Simulation summary

crystal  symmetry  system  functional  remark  result  measured
m-hafnia  -  S_{O}-Vac_{Hf} pair  HSE  S_O–v_Hf can rearrange into a lower defect; shallow levels aren't counted  most negative thermodynamically stable charge state -4 e  -
Sc2O2Se  I4/mmm  -  r²SCAN  -  shear modulus G 30.8 GPa; E-modulus 84.2 GPa; Poisson's coefficient ν 0.37; mass density 4.52 g/cm³; bulk modulus of elasticity 105 GPa; A^U 33  -
TlMnAsI6  P312  -  r2SCAN+U+rVV10  -  d_NN(As–I) 2.87 angstrom; d_NN(Mn–I) 2.90 angstrom; d_NN(Tl–I) 3.40 angstrom  -
NbSn2  Fddd  neutral Nb vacancy, Nb-rich  r²SCAN  -  ΔE_f 1.17 eV  -
Pt(SO4)2  C2/m  -  r2SCAN+rVV10  -  bulk-to-shear modulus ratio 1.95; longitudinal sound velocity 2.91 km/s; transverse sound velocity 1.60 km/s; Debye velocity 1.79 km/s; Debye temperature 227 K; κ_L,min 0.62 W/m·K  -
S2 Sb2 Te1  No. 160  -  r2SCAN+rVV10  -  shear modulus G 20.6 GPa; E-modulus 52.1 GPa; Poisson's coefficient ν 0.26; mass density 5.38 g/cm³; bulk modulus of elasticity 33.0 GPa; A^U 1.6  -
monoclinic magnesium tungstate (010) on a cubic germanium(111) substrate, lattice match 2  -  -  r2SCAN+rVV10  -  separation work 0.539 J/m²; shortest distance across the interface 2.07 angstrom; dipole-induced potential shift at the interface -0.760 eV  -
Bi2O2Te  I4/mmm  -0.8% biaxial strain in the (110) plane  HSE  -  minimum optical phonon frequency ω_min at the Γ point (imaginary modes negative) 29.12 cm⁻¹  -
PtSeTe on HfS2  -  -  r2SCAN+rVV10 with HSE06 band edges  unreliable, as it has next to no gap  CBO (PtSeTe relative to HfS2) 1.012 eV  -
I3 N3 W2  No. 6  -  r2SCAN+rVV10  -  lattice constant a 4.907 angstrom; b-axis length 3.129 angstrom; length of lattice vector c 12.38 angstrom; mass density 6.912 g/cm³; avg. NN distance r_NN 2.309 angstrom; β (conventional cell) 92.99 °  -
Al6 Re1  No. 63  -  r²SCAN  -  interband ε_2 at 3 eV 27; interband ε_2 at 5 eV 10  -
Bi6 O12 W1  No. 148  temperature: 300 K  r2SCAN+rVV10  -  cutoff frequency for 50% of the phonon heat transport 36 cm⁻¹; cutoff frequency for 90% of the phonon heat transport 186 cm⁻¹  -
B2 Mo1 Ta1  No. 38  -  r²SCAN  metallic, and in good metals electrons carry most of the heat  electron thermal conductivity k_e at 300 K (WF law) 49 W/m·K; bulk-to-shear modulus ratio 1.49; longitudinal sound velocity 7.17 km/s; transverse sound velocity 4.27 km/s; Debye velocity 4.72 km/s; Debye temperature 637 K; κ_L,min 1.8 W/m·K  -
C1 In4 N2 O1  No. 121  -  MACE-MPA-0 (machine-learned potential)  -  average volume per atom 16.4 Å3/atom  -
C14H10CdN6S2  No. 2  valence-band holes  r2SCAN+SOC  -  absolute Seebeck coefficient S(T = 600 K) at doping level N = 1e+18 cm⁻³ 698 uV/K; absolute Seebeck coefficient S(T = 600 K) at doping level N = 1e+19 cm⁻³ 500 uV/K; absolute Seebeck coefficient S(T = 600 K) at doping level N = 1e+20 cm⁻³ 305 uV/K; absolute Seebeck coefficient S(T = 600 K) at doping level N = 1e+21 cm⁻³ 128 uV/K  -
MgSO3·5H2O  No. 1  -  r²SCAN  -  shear modulus G 17 GPa; E-modulus 44 GPa  -
Ca6 Ge2 Li1 Ni1 O12  No. 155  -  r²SCAN  -  enthalpy of formation -2.56 eV per atom  -
strontium tellurate (SrTeO4)  No. 60  temperature: 600 K  r²SCAN  -  lattice thermal conductivity κ_L 1.6 W/m·K; lattice thermal conductivity κ_l in the absence of isotopic disorder 1.6 W/m·K; κ_L at 100 nm grain size 1.4 W/m·K; lattice contribution to the thermal diffusivity 0.65 mm²/s; volumetric heat capacity at constant volume 2.47 MJ/(m³ K); mode-heat-capacity-weighted average anharmonic linewidth as a percentage of frequency 3.9  -
As1 Ca1 Rh6 Sb3  No. 187  -  r²SCAN  -  rhodium 4d occupation number per atom 8.4; occupied Rh 4d band centre relative to E_F -2.72 eV; antimony 5s occupation number per atom 1.5; occupied Sb 5s band centre relative to E_F -10.57 eV; antimony 5p occupation number per atom 3.4; occupied Sb 5p band centre relative to E_F -4.36 eV  -
N5 Sc1 Ti4(010) surface  No. 71  -  r²SCAN  -  non-dissociative H2O adsorption energy with the r2SCAN functional -0.63 eV  -
Bi2 N1 O1 Sc4 Zr2  No. 139  -  GGA-PBEsol  -  enthalpy of formation -1.17 eV per atom  -
GeSiC  I41md  -  rev-vdW-DF2  -  D(E) averaged from about 0.4 eV below to about 0.4 eV above E_F 0.136 states/eV per atom  -
GdH3  P63/mmc  -  r²SCAN  -  calculated E_gap 0.00 eV  GdH3 (P-3c1): optical gap 2.55 eV (at an unstated temperature, by optical transmission, on a film)
Cs3KNa2As2  P3m1  -  r2SCAN+rVV10  -  effective mass of electrons in the (001) plane 0.17 m₀; conduction-band effective mass along c 0.25 m₀  -
trigonal SrZn2As2(0001) with a rhombohedral alumina(0001) overlayer  -  -  r2SCAN+rVV10 with HSE06 band edges  -  VBO (Al2O3 relative to SrZn2As2) -3.52 eV; CBO (Al2O3 relative to SrZn2As2) 3.59 eV  -
Bi1 In3 S4  No. 9  Sn_{In}, 4a position (0.03, 0.39, 0.78), optimal growth conditions for forming this defect  r2SCAN+rVV10 with HSE06 band edges  -  E_f(q = +1, E_F = E_VBM) -0.82 eV; E_f(q = 0, E_F = E_VBM) 0.37 eV  -
Ca2 La1 Ni6 Pt3  No. 166  -  r²SCAN  -  average volume per atom 16.1 Å3/atom  -
Br1 I2 Na3(100) surface  No. 71  thickness t = 11.0 Å  HSE  -  γ_surf 0.22 J/m²  -
N3 Ni1 Ti2  No. 12  -  r²SCAN  -  average volume per atom 10.7 Å3/atom  -
As1 Ca1 Ga1 Ir2  No. 129  -  r²SCAN  -  wavelength of the reflectance dip 550 nm; dip reflectance 46 %  -
Pt5Al  P-62m  (10-10) surface, 4.1 Å film  HSE  -  work function 5.28 eV  -
As2 Cd2 Sr1  No. 164  valence-band holes  r2SCAN+SOC  The undoped crystal's own electrons and holes change the coefficient by 10 μV/K or more up to 10¹⁸ per cm³ at 900 K, and the second set's often at heavier doping and lower temperature too. Those values hang on the gap, and on giving electrons and holes the same relaxation time. r2SCAN usually makes a gap too narrow. HSE06 gives these bands a gap of 0.84 eV  absolute Seebeck coefficient S(T = 900 K) at doping level N = 1e+18 cm⁻³ 245 uV/K; absolute Seebeck coefficient S(T = 900 K) at doping level N = 1e+19 cm⁻³ 404 uV/K; absolute Seebeck coefficient S(T = 900 K) at doping level N = 1e+20 cm⁻³ 229 uV/K; absolute Seebeck coefficient S(T = 900 K) at doping level N = 1e+21 cm⁻³ 97 uV/K  -